{"compound": "triclinic C₁₂H₂₄MgO₂", "space_group": "P1̄, #2", "system": "n-type conduction", "method": "r2SCAN + spin-orbit coupling", "thermopower at 300 K for a doping level of 1e+18 cm⁻³ [μV/K]": -664, "thermopower at 300 K for a doping level of 1e+19 cm⁻³ [μV/K]": -466, "thermopower at 300 K for a doping level of 1e+20 cm⁻³ [μV/K]": -272, "thermopower at 300 K for a doping level of 1e+21 cm⁻³ [μV/K]": -96}
{"compound": "monoclinic Sn₂TeSe₆", "space_group": "C2/m, #12", "system": "nanosheet, 1 layer", "method": "rVV10", "cleavage energy E_cl [J/m²]": 0.4}
{"compound": "amorphous Zr63Zn37 oxide", "method": "r2SCAN+rVV10", "remark": "a learned potential made the glass", "k_min(300 K) in the Cahill-Pohl model [W m⁻¹ K⁻¹]": 1.1, "Cahill–Pohl κ_min in the high-temperature limit [W m⁻¹ K⁻¹]": 1.2, "longitudinal acoustic velocity [km/s]": 5.84, "transverse elastic wave velocity [km/s]": 3.00}
{"compound": "rhombohedral Y₂O₃", "space_group": "R3̄c, #167", "method": "DFT-r2SCAN", "G-modulus [GPa]": 66.6, "Young's modulus of elasticity [GPa]": 174, "lateral contraction ratio ν": 0.30, "density [g/cm3]": 5.15, "bulk modulus (K) [GPa]": 143, "universal anisotropic index": 0.20, "experiment": "Y2O3 (C-type cubic bixbyite, Ia-3): bulk modulus = 147 GPa (powder, high-pressure XRD); Y2O3 (Ia-3): shear modulus = 66.3 GPa (single crystal, 295 K, Brillouin spectroscopy), Poisson's ratio = 0.299 (polycrystal, 99.7% dense, ultrasonic); Y2O3 (cubic, Ia-3): Young's modulus = 165 GPa (ceramic), density = 5.033 g/cm³"}
{"compound": "rhombohedral K₈AuI₃Br₄", "space_group": "R3̄m, #166", "method": "r2SCAN+rVV10", "average K Bader charge [e]": 0.83, "average Au Bader charge [e]": -0.81, "average I Bader charge [e]": -0.81, "average Br Bader charge [e]": -0.84}
{"compound": "rhombohedral Ag₄SnP₁₀", "space_group": "R3m, #160", "method": "DFT-r2SCAN", "vibrational free energy at 50 K [meV per atom]": 44, "vibrational free energy at 100 K [meV per atom]": 41, "vibrational free energy at 200 K [meV per atom]": 24, "vibrational free energy at 298 K [meV per atom]": -1, "vibrational free energy at 600 K [meV per atom]": -119, "vibrational free energy at 1000 K [meV per atom]": -334}
{"compound": "trigonal CaMgRh₂Ge₂", "space_group": "P3̄m1, #164", "method": "DFT-PBEsol", "atomic volume [A^3/atom]": 18}
{"compound": "Hf2NbS3Te3", "space_group": "P3m1", "system": "-3% biaxial strain in the (0001) plane", "method": "PBEsol+DMFT", "largest paramagnetic-state d-shell local moment at long times [μ_B]": 0.261, "highest instantaneous on-site magnetic moment of the d electrons [μ_B]": 1.753, "quasiparticle mass renormalization": 1.105}
{"compound": "CuMoO4-III", "space_group": "P-1", "method": "PBEsol+U", "static ε_r": 17}
{"compound": "cubic TiPtSi", "space_group": "F4̄3m, #216", "method": "HSE06 + spin-orbit coupling", "intrinsic carrier concentration at 900 K [per cm³]": 2.1e+16}
{"compound": "tetragonal AgMg₂AlSe₄", "space_group": "I4̄2m, #121", "system": "N at the Se position (N_Se), in the growth that favours it most", "method": "r2SCAN+rVV10 with HSE06 band edges", "remark": "further charges may be stable", "formation energy in the 0 charge state with the Fermi level at the valence band maximum [eV]": 3.27, "formation energy in the -1 charge state with the Fermi level at the valence band maximum [eV]": 4.01}
{"compound": "cubic AgTi₄S₈", "space_group": "F4̄3m, #216", "method": "DFT-r2SCAN", "V_zz at the Ag nucleus [×10²¹ V/m²]": 0.00, "V_zz at the Ti nucleus [×10²¹ V/m²]": 1.04, "η_Q(Ti)": 0.00, "abs(C_Q) for Ti [MHz]": 6.22, "highest Ti NQR frequency [MHz]": 1.33}